DFT results

tetragonal Fe$_4$Co$_3$Pd (I4$_1$/amd, tetragonal)
functional: EAM (force field)
remark: without LO-TO splitting
top zone-centre optical mode: 308 1/cm

tetragonal CaIrGeSi$_2$ (I4mm, tetragonal)
functional: r2SCAN
bulk modulus K: 112 GPa

tetragonal ScMgMn$_2$Ge$_2$ (P4mm, tetragonal)
functional: r2SCAN
magnetization M: 0.00 Bohr magnetons per atom

LaPt2GeSb (P21/m)
functional: r2SCAN
DOS at E$_F$ with SOC: 0.38 per eV per atom

MgSn(PO4)2 (C2/m)
functional: r2SCAN
atomic volume: 11.4 Å³/atom

orthorhombic Na$_2$Th$_2$Ir$_5$Si$_5$ (Amm2, orthorhombic), (001) face
functional: r2SCAN+rVV10
E$_{surf}$: 0.40 J/m²

WC-type TaC (P-6m2, hexagonal)
functional: rSCAN
atomic volume: 11.5 Å³/atom
lab value: TaC (Fm-3m): volume 11.04 Å³/atom (diffraction)

Ba2DySbO6 (Fm-3m), O vacancy
functional: r2SCAN with HSE06 band edges
remark: further charges may be stable
zero-phonon line (ZPL) for electron capture at q = +1: 2.98 eV
reorganization energy for electron capture by the q = +1 defect: 1.25 eV
mean energy of the phonons coupled to electron capture by a center of charge +1: 56 meV
lower bound to the Huang-Rhys S factor for electron capture at a centre in charge state +1: 22.4
classical electron capture barrier ΔE$_b$ (initial charge +1): 0.60 eV
emission maximum assuming radiative electron capture by a center of charge +1: 1.73 eV

orthorhombic Na$_2$In (C222$_1$, orthorhombic), (001) face, Na termination above Na, Na and In
functional: r2SCAN
vacuum work function: 2.36 eV

LaPt3Ga4 (P4/mmm), (100) surface, ending in Pt2Ga2 over LaPtGa2
functional: r2SCAN
vacuum work function: 4.70 eV

Y6SiTe5 (C2/m)
functional: r2SCAN+rVV10
R(450 nm): 26 %
R(550 nm): 26 %
R(633 nm): 23 %
R(650 nm): 21 %

LaScPt2Ga2 (P-3m1)
functional: r2SCAN
ρ × λ (worst axis): 15.9 ×10⁻¹⁶ Ω m²

rhombohedral InSnCl$_3$ (R-3, rhombohedral)
functional: HSE06
theoretical band gap E$_g$: 3.36 eV

alpha-quartz GeO2 (P3121), F on O's site next to a vacancy of O
functional: r2SCAN
remark: F_O–v_O(+3) may not be converged
complex binding energy for F$_{O}^{•}$ + Vac$_{O}^{••}$ ⇌ (F$_{O}$-Vac$_{O}$)$^{•••}$ (positive means attraction): -0.40 eV

cubic Mo$_3$W$_5$ (Im-3m, cubic), at the lattice parameters of Nb$_3$W$_5$
functional: HSE03+SOC
density of electronic states g(E) within roughly 0.2 eV on either side of the Fermi level: 0.388 states/eV per atom

Sc$_x$Y$_{1-x}$Se (x = 0.733) (Fm-3m, cubic), disordered solid solution
functional: r2SCAN
atomic volume: 21.3 Å³/atom